Q: What does r2SCAN+rVV10 give for InTi2Si2N5 [No. 166]?
A: The ΔE_f is -1.33 eV/atom.

Q: What does PET-MAD-S 1.6 (machine-learned potential) give for CrB-type vanadium monoboride?
A: The V/N is 9.0 A^3/atom.
Experimentally, VB (Cmcm) has a volume of 9.43 Å³/atom (diffraction).